DFT results

Compound	Space group	System	Functional	Remark	Result	observed
ordered KCaP0.5As0.5	P4mm, tetragonal	-	DFT-PBEsol	-	bulk modulus 25 GPa	-
Zr0.75V0.25O2	P21/c, monoclinic	substitutionally disordered alloy	hybrid DFT (HSE06)	-	theoretical band gap 2.80 eV	-
Cd1 Mg2 Se3	Cc, monoclinic	-	G0W0 with spin-orbit coupling	-	theoretical band gap 3.40 eV	-
Hf4 Mg1 N5	I4/m, tetragonal	(001) face	RPBE	-	adsorption energy of H by RPBE -0.33 eV	-
Ca4 O19 P6	P-1, triclinic	Y(Ca), 2i site at (0.1, 0.65, 0.33)	r2SCAN with HSE06 band edges	-	transition level above valence band (+1/-1) 4.39 eV; transition level below conduction band (+1/-1) 3.05 eV	-
Mg2 O5 W1	Cmcm, orthorhombic	-	DFT (r2SCAN)	-	electron density of states mass 1.6 m_e; effective density of conduction states at 300 K 4.9e+19 per cm³; distance to the next conduction band 0.09 eV; hole mass 2.0 m_e; hole density of states mass 2.3 m_e; effective density of valence states at 300 K 8.5e+19 per cm³	-
Ag1 Ga1 O4 Zn2	I-42m, tetragonal	-	DFT (r2SCAN)	-	vibrational free energy (50 K) 57 meV/atom; vibrational free energy (100 K) 54 meV/atom; vibrational free energy (200 K) 40 meV/atom; vibrational free energy (298 K) 18 meV/atom; vibrational free energy (600 K) -86 meV/atom; vibrational free energy (1000 K) -280 meV/atom	-
La2 N6 Sr1 Ta2	I4/mmm, tetragonal	at 300 kelvin	DFT (r2SCAN)	-	frequency below which heat is carried (50%) 76 cm-1; frequency below which heat is carried (90%) 380 cm-1	-
Cr3 Ru1 Ta2	R-3m, rhombohedral	-	DFT-PBEsol	-	density of states within about 0.2 eV of the Fermi level 1.453 states/eV per atom	-
ordered Rb1.5Li0.5CrO4	P-3m1, trigonal	-	DFT (r2SCAN)	-	quadrupole coupling size (Cr) 3.82 MHz; highest NQR line (Cr) 1.91 MHz	-
O4 Y2 Zn1	C2/m, monoclinic	Zn(Y), 4i site at (0.11, 0, 0.45)	r2SCAN with HSE06 band edges	-	unpaired electrons (charge +1) 0.00; unpaired electrons (charge 0) 1; unpaired electrons (charge -1) 0.00	-
Ag2 Cl9 Rb3 U1	C2/m, monoclinic	-	hybrid DFT (HSE06)	-	theoretical least direct gap 2.19 eV	-
PtB	I4/mmm	-	BEEF-vdW	-	volume 14.0 Å³/atom	PtB (P63/mmc): volume = 9.91 Å³/atom (diffraction)
ordered Ga0.5Al0.5Sb	I-42d, tetragonal	H(i)	the study of a defect (r2SCAN, against HSE06's band edges)	-	defect's formation energy in mid-gap, under the growth that favours it 1.69 eV	-
zinc phosphorus trisulfide	C2/m, monoclinic	-	PBE0	-	theoretical band gap 3.88 eV	optical gap = 3.4 eV
Fe4 Si2 Zr1	Pnnm, orthorhombic	-	DFT (r2SCAN)	-	volume 13.4 Å³/atom	-
Ag1 Mn4 Se8 Zn1	F-43m, cubic	-	r2SCAN+SOC	-	orbital moments (spins along a, Ag) 0.008 μB; orbital moments (spins along a, Mn) 0.016 μB	-
B6 Ba2 Ca1 O12	R-3, rhombohedral	neutral Va(Ca), calcium chemical potential at its upper limit	DFT (r2SCAN)	-	change of net moment 0.0 μB	-
Mo1 Rh2	Cmcm, orthorhombic	-	DFT (r2SCAN)	metallic, and in good metals electrons carry most of the heat	electronic thermal conductivity by Wiedemann Franz at 300 K 32 W/(m K); bulk over shear modulus 2.00; longitudinal sound speed 6.43 km/s; transverse sound speed 3.52 km/s; mean sound speed 3.93 km/s; Debye temperature 483 K; minimum lattice thermal conductivity 1.3 W/(m K)	-
Cd3 Ru1 Y10	P63/mmc, hexagonal	-	DFT (r2SCAN)	-	electrons per atom (filled shells, Y 4d) 2.1; band centre from the Fermi level (filled shells, Y 4d) -1.19 eV; electrons per atom (filled shells, Ru 4d) 7.6; band centre from the Fermi level (filled shells, Ru 4d) -2.22 eV; electrons per atom (filled shells, Cd 4d) 9.9; band centre from the Fermi level (filled shells, Cd 4d) -8.77 eV	-
Cs1 Ho1 S2	P63/mmc, hexagonal	-	hybrid DFT (HSE06)	4f levels left out	theoretical band gap 3.07 eV	-
Co2Si(001) with a Hf(0001) overlayer	-	-	r2SCAN+rVV10	-	work of separation 4.54 J/m²; shortest distance across 2.31 Å; contact potential -0.156 eV	-
In7AlP8	F-43m	Sn on In's site, site 4a at 0 0 0	r2SCAN+rVV10 with HSE06 band edges	-	transition level above valence band (+1/0) 1.69 eV; transition level below conduction band (+1/0) 0.01 eV	-
titanium trisulfide	P21/m, monoclinic	at the r2SCAN+rVV10 geometry	G0W0 from r2SCAN	-	theoretical least direct gap 1.14 eV	band gap = 1.3 eV